Q: What does r2SCAN+rVV10 give for KLi2LaCl6 in R3, No. 146?
A: The cell volume per atom is 24.1 Å^3/atom.

Q: What does r2SCAN give for Sc2MgTi in P4/mmm, No. 123?
A: The cell volume per atom is 22.4 Å^3/atom.

Q: What does r2SCAN give for SrCu2AlS4 in I-42m?
A: The cell volume per atom is 19.7 Å^3/atom.

Task: estimate the vdW-DF3-opt2 result for W3NbGeSi7 in P4mm, No. 99.
Answer: cell volume per atom 14.1 Å^3/atom

Task: estimate the r2SCAN result for ZrFeRhIn in F-43m, No. 216.
Answer: cell volume per atom 16.0 Å^3/atom

Q: What does LDA give for urea phase I (CH4N2O)?
A: The cell volume per atom is 8.0 Å^3/atom.
As measured, CH4N2O (P-421m) has a volume of 9.11 Å³/atom (293 K, diffraction).

Task: estimate the SevenNet-0+D3(BJ) (machine-learned potential) result for InBiCl6 in P312, No. 149.
Answer: cell volume per atom 29.3 Å^3/atom

Task: estimate the r2SCAN result for TiRhIrGa in I-4m2, No. 119.
Answer: cell volume per atom 14.2 Å^3/atom

Task: estimate the r2SCAN result for Sc3RhNi2Sn3 in P-62m, No. 189.
Answer: cell volume per atom 18.1 Å^3/atom

Task: estimate the r2SCAN result for Ba2Sr3Ga4 in P2_1/c, No. 14.
Answer: cell volume per atom 36.3 Å^3/atom

Q: What does r2SCAN+D3(BJ)-ATM give for K2VI3F in Immm, No. 71?
A: The cell volume per atom is 31.4 Å^3/atom.

Q: What does LDA give for C2H7ClN4O5 in P2_1/c, No. 14 (at 6 GPa)?
A: The cell volume per atom is 7.5 Å^3/atom.

Task: estimate the HSE06 result for LiSbTe2 in R-3m.
Answer: cell volume per atom 28.0 Å^3/atom

Task: estimate the r2SCAN result for Mn2Pd8In in C2/m, No. 12.
Answer: cell volume per atom 15.3 Å^3/atom

Q: What does r2SCAN+rVV10 give for Y4N3 in R-3m?
A: The cell volume per atom is 17.2 Å^3/atom.

Task: estimate the PBEsol result for CuIn3N2S2 in P-4m2, No. 115.
Answer: cell volume per atom 17.9 Å^3/atom

Task: estimate the rSCAN result for MoNi3 in P6_3/mmc, No. 194.
Answer: cell volume per atom 11.6 Å^3/atom
As measured, MoNi3 (Pmmn) has a volume of 11.90 Å³/atom (diffraction).

Task: estimate the PBEsol result for Zr2Si in P-62m.
Answer: cell volume per atom 19.3 Å^3/atom
When Zr2Si (I4/mcm) is measured, the volume is 19.29 Å³/atom (diffraction).

Task: estimate the r2SCAN result for V4AuAlC2 in P-6m2.
Answer: cell volume per atom 12.1 Å^3/atom

Task: estimate the PBEsol result for HfVB4 in Pmmm (1 + 1 superlattice).
Answer: cell volume per atom 8.8 Å^3/atom

Q: What does r2SCAN+rVV10 give for CPN3 in P3?
A: The cell volume per atom is 17.0 Å^3/atom.

Q: What does HSEsol give for AgAlGeSe4 in I-4, No. 82?
A: The cell volume per atom is 24.4 Å^3/atom.

Task: estimate the r2SCAN result for Na4Au2PBi in Amm2, No. 38.
Answer: cell volume per atom 24.2 Å^3/atom

Q: What does vdW-DF-cx give for HfWPt4 in Pmmm, No. 47?
A: The cell volume per atom is 15.8 Å^3/atom.